DFT results

Q: What does r²SCAN give for CeY₂O₄Cl₂ [I4/mmm]?
A: The magnetic moment per atom is 0.00 Bohr magnetons per atom.

Task: estimate the GGA-PBEsol result for KBiTi₂O₆ [P4mm].
Answer: calculated min. direct gap 2.38 eV
Experiment gives K0.5Bi0.5TiO3 (alloy, P4mm) an optical gap of 3.01 eV (ceramic, direct, (αhν)^2 plot, UV-visible Tauc plot).

Q: What does r²SCAN give for LiCa₂RhN₂ [Pmmm]?
A: The E_f is -0.72 eV/atom.

Task: estimate the PET-OMAD-S (machine-learned potential) result for InI [Cmcm] (under 4 GPa pressure) (remark: without LO-TO splitting).
Answer: highest-frequency Γ mode without LO–TO splitting 122 cm⁻¹

Task: estimate the r2SCAN, an upper bound result for AlSnF₅ [P4].
Answer: polar well depth 69.1 meV atom⁻¹ and energy barrier for polarization reversal 69.1 meV atom⁻¹

Q: What does HSE06+D3 give for Cu₂ZnSiTe₄ [I4̄2m]?
A: The calculated Eg is 1.18 eV.
In experiments on it, the band gap is 1.47 eV (tetragonal).

Q: What does HSE give for LiBe₃AlO₅ [P6₃mc]?
A: The calculated Eg is 9.13 eV.

Task: estimate the r2SCAN+rVV10 result for RaPdH₂ [P4/mbm].
Answer: E_f -0.52 eV/atom

Task: estimate the r²SCAN result for CaPdAs [Pnma].
Answer: magnetic moment per atom 0.00 Bohr magnetons per atom

Task: estimate the r²SCAN result for alpha-LiAlO₂ [R3̄m].
Answer: E_f -2.97 eV/atom
Experimentally, LiAlO2 (phase not stated) has a formation enthalpy of -1188.7 kJ/mol (298 K).

Q: What does PET-OMat-S (machine-learned potential) give for MoGeSi [Fdd2]?
A: The E_f is -0.20 eV/atom.

Q: What does a calculation of masses (PBEsol's bands fitted to HSE06's, with spin-orbit coupling) give for CsIO₃ [Pmn2₁] (carriers: both)?
A: The min[E_CB2(k) − E_CB1(k)] for k near the CBM (HSE06) is 0.39 eV, the HSE06 mean hole effective mass mh* is 0.87 m_0, the smallest eigenvalue of the HSE06 hole effective mass tensor is 0.60 m_0, the HSE06-calculated hole mass mh along the highest-mass direction is 1.30 m_0, the valence-band DOS effective mass md* from HSE06 is 0.86 m_0 and the assured valence-band density of states effective mass at the HSE06 level is 0.86 m_0.

Task: estimate the r²SCAN result for NaSrNi₂O₆ [P6̄m2].
Answer: density 4.61 g/cc, formation energy ΔEcp relative to the most competing phases 117 meV atom⁻¹, cohesive energy 4.35 eV/atom and density of states at the Fermi level 0.37 per eV per atom

Task: estimate the G0W0 from r2SCAN result for Sc(SO₄)Br [P4/nmm].
Answer: calculated Eg,dir − Eg (G0W0, no excitonic effects) 0.12 eV

Task: estimate the GGA-PBE result for ZrIBr [R3̄m].
Answer: exfoliation energy (E_exf) 0.60 meV/Å^2

Task: estimate the PBE+D3(BJ) result for ordered In₀.₅Ga₀.₅Se₀.₅Te₀.₅ [R3m] (remark: doubtful).
Answer: isotropic shear modulus μ (Hill approximation) 16.37 GPa, VRH Young's modulus 40.67 GPa, C11 63.64 GPa, C12 18.23 GPa, C13 12.31 GPa and C33 35.20 GPa

Task: estimate the r2SCAN+rVV10, from the Fermi surface result for anti-CdI2-type Ti2O [P-3m1].
Answer: directionally averaged Drude plasma energy 3.81 eV

Q: What does r2SCAN+rVV10 give for CsAgCdS2 [Cmme]?
A: The calculated min. direct gap is 2.57 eV.
In experiments on CsAgCdS2 (alloy, I4/mmm), the band gap is 2.42 eV (diffuse reflectance).

Task: estimate the r2SCAN+U result for Cr₃TiV₂O₁₂ [Cm].
Answer: E_f -2.44 eV/atom

Task: estimate the r2SCAN+U result for K3MnO4 [I-42m].
Answer: density 2.69 g/cc
As measured, K3MnO4 (phase not stated) has a density of 2.78 g/cm³.

Q: What does GW (G0W0 from PBE) give for B3 BeSe?
A: The calculated minimum direct band gap is 5.749 eV.
Experiment gives it a smallest direct gap of 5.5 eV (zincblende, direct gap at zone centre).

Q: What does GGA-PBEsol give for hexagonal ReB2 [P63/mmc]?
A: The atomic volume is 9.0 A^3/atom.
In experiments on ReB2 (P63/mmc), the volume is 9.08 Å³/atom (diffraction).

Task: estimate the r²SCAN result for BaPtAs [P63/mmc].
Answer: bulk resistivity at room temperature 74.4 μΩ·cm

Q: What does PBE+D3(BJ) give for a sheet of In5GaTe3Se3 [Cm] (1 layer)?
A: The cleavage energy Ecl is 0.30 J/m^2.